crystal & symmetry & system & expt. & functional & remark & result \\
\hline
Sc2Ti8As11 & P-6m2 & (0001) surface & - & DFT-r2SCAN & - & surface energy γ 0.64 J/m² \\
RhIrGa2 & Fm-3m & - & - & DFT-PBEsol & - & room-temperature resistivity 14.0 μΩ-cm \\
ordered Si$_{0.5}$Ge$_{0.25}$Sn$_{0.25}$ & Pmm2 & +2.25% biaxial strain parallel to (001), zero out-of-plane strain & - & rev-vdW-DF2 & - & strain energy 10.81 meV atom⁻¹; half-trace of the in-plane stress tensor (compression negative) 2.932 GPa \\
face-centered cubic Al & - & - & electron–phonon coupling constant = 0.38 (by McMillan's formula) & DFT-PBEsol & doubtful & λ$_{ep}$ 0.406 \\
NaMgBO3 & C2/c & - & - & DFT-PBE & - & calculated E$_{gap}$ 3.60 eV \\
rock-salt ScSb & - & - & - & r²SCAN+rVV10 & - & magnetic moment per atom 0.00 Bohr magnetons per atom \\
Rb$_{2}$CaMgB$_{2}$O$_{6}$ & P$\bar{3}$m1 & - & - & DFT-HSE06 & - & heat of formation -2.44 eV per atom \\
Mn$_{6}$Mg$_{2}$CaP$_{6}$ & P$\bar{3}$m1 & - & - & r²SCAN+rVV10 & - & cell volume per atom 17.9 A^3/atom \\
HfO$_{2}$ & C2/m & - & HfO2 (phase not stated): density = 10.2 g/cm³, cohesive energy = 7.815 eV per atom (heats of formation) & DFT-r2SCAN & - & density 8.04 g/cm3; decomposition energy ΔE$_{d}$ (compound minus competing phases) 82 meV atom⁻¹; cohesive energy 7.73 eV per atom \\
ZrO(C4O4) & P1 & - & - & r²SCAN+rVV10 & - & decomposition energy ΔE$_{d}$ (compound minus competing phases) 362 meV atom⁻¹ \\
ZrI$_{4}$ & P2/c & under 6 GPa pressure & - & DFT (LDA) & - & cell volume per atom 31.0 A^3/atom \\
Pb3TeSe2 & P-3m1 & - & - & derived from perturbation theory for the dielectric response (r²SCAN) & - & maximum refractive index n over all polarization directions 4.43; mean Born dynamical charge on Pb 5.13 e \\
Ag$_{2}$SrSiS$_{4}$ & I222 & - & - & DFT-r2SCAN & - & heat of formation -1.02 eV per atom \\
Sn$_{2}$Cu & Pa$\bar{3}$ & - & - & DFT-r2SCAN & - & calculated E$_{gap}$ 0.00 eV \\
Sr2Co2O5 & Pmc21 & - & - & r²SCAN+U+rVV10 & - & density 5.23 g/cm3; decomposition energy ΔE$_{d}$ (compound minus competing phases) 12 meV atom⁻¹ \\
Tl2HgSb2Te5 & R3m & - & - & DFT-HSE06 & - & calculated E$_{gap}$ 0.82 eV \\
La2MnFe3Si4 & C222 & - & - & DFT-r2SCAN & - & max. atomic moment 3.49 μB; μ_0M_s 0.43 T; magnitude of the spin polarisation P at the Fermi energy 8 %; energy of the lowest non-ferromagnetic order relative to the ferromagnetic state -24 meV per magnetic atom \\
vacancy-ordered double perovskite Cs2SnCl6 & Fm-3m & +1% biaxial strain in the (001) plane & unstrained Cs2SnCl6 (Fm-3m): volume = 30.78 Å³/atom (diffraction) & DFT-PBEsol & - & cell volume per atom 31.1 A^3/atom \\
KZrTi2O6 & P21 & - & - & r²SCAN+U & - & density 4.66 g/cm3; decomposition energy ΔE$_{d}$ (compound minus competing phases) 71 meV atom⁻¹ \\
α-GeTe & R3m & - & hole mass = 0.3 m_e (2e+20 carriers per cm³, density-of-states), shear modulus = 23.4 GPa (ultrasonic pulse-echo time of flight), Young's modulus = 50.9 GPa (resonant ultrasound spectroscopy at room temperature) & DFT-PBEsol & - & directional harmonic mean hole mass ⟨1/m$_{h}$*⟩⁻¹ 0.127 m₀; polycrystalline shear modulus in the Voigt-Reuss-Hill approximation 33.22 GPa; aggregate Young's modulus Y (VRH) 79.63 GPa; elastic tensor component C$_{11}$ 106.0 GPa; elastic tensor component C$_{12}$ 19.17 GPa \\
Rh$_{6}$GeBiAs$_{3}$ & P$\bar{6}$m2 & - & - & DFT-r2SCAN & - & density 10.82 g/cm3; decomposition energy ΔE$_{d}$ (compound minus competing phases) 78 meV atom⁻¹; cohesive energy 4.75 eV per atom; density of states at the Fermi energy 0.46 per eV per atom \\
InSbSTe$_{2}$ & - & 2D sheet, with the lattice vectors of BiSbSTe$_{2}$ & - & DFT-r2SCAN & - & calculated E$_{gap}$ 0.74 eV \\
VSrBaO$_{4}$ & P4/nmm & double counting: following, kelvin: 600 & - & PBEsol+DMFT at 600 K & - & smaller of the magnetic-ion shares of the valence and conduction band edge states in DMFT, taken as 0 when no gap exists or a wide band sets it 0.0 % \\
EuCd2 & Imma & - & - & DFT-r2SCAN & - & max. atomic moment 6.92 μB; μ_0M_s 0.00 T; magnitude of the spin polarisation P at the Fermi energy 0.0 %; energy of the lowest non-ferromagnetic order relative to the ferromagnetic state -4 meV per magnetic atom \\
yavapaiite-type BaGeP$_{2}$O$_{8}$ & C2/m & window: 120 400 & - & DFT (LDA) & - & position of the strongest Raman peak between 120 and 400 cm⁻¹ 388 cm⁻¹; dS/dΩ of the strongest Raman line within 120–400 cm⁻¹ 87.6 10⁻⁹ per cm and steradian; total Raman scattering efficiency in the 120–400 cm⁻¹ range (excluding LO modes) 117.0 10⁻⁹ per cm and steradian; fraction of the full spectrum's integrated Raman intensity due to the strongest line from 120 to 400 cm⁻¹ 38 %; maximum zone-center phonon frequency without the nonanalytic correction 1189 cm⁻¹ \\
MgSe & P4$_{2}$/mnm & - & - & r²SCANh & - & cell volume per atom 27.3 A^3/atom \\
ZnAg$_{2}$SiO$_{4}$ & I$\bar{4}$ & - & ZnAg2SiO4 (Pc): volume = 12.98 Å³/atom (diffraction) & r²SCAN+rVV10 & - & cell volume per atom 12.7 A^3/atom \\
Al-doped 4H-SiC (10^19.3 cm⁻³) grown at 2000 °C with an anion share of 1 & - & - & - & HSE06 defect energies in mass action & - & log₁₀ of the free-hole density n$_{h}$ in cm⁻³ 18.10; log10 of the compensating charge density in cm⁻³ 15; dopant chemical potential relative to saturation -0.647 eV \\
Nb$_{2}$MnO$_{6}$ & P4$_{2}$/mnm & - & Nb2MnO6 (Pbcn): volume = 11.73 Å³/atom (diffraction) & r²SCAN+U & - & cell volume per atom 11.8 A^3/atom \\
Zn$_{4}$NaSb$_{3}$ & R$\bar{3}$m & - & - & DFT-PBE & - & magnetic moment per atom 0.00 Bohr magnetons per atom \\
C–Si in Al4Ga32N36 & - & - & - & VASP (PBE+U) & - & defect energy level relative to the valence band maximum 0.3794 eV; h⁺ capture barrier 5.76e-05 eV; temperature of the DLTS peak maximum 172 K; PL energy 2.74 eV \\
GaOF & Pmn2$_{1}$ & - & - & DFT-r2SCAN & - & calculated smallest direct gap 2.94 eV \\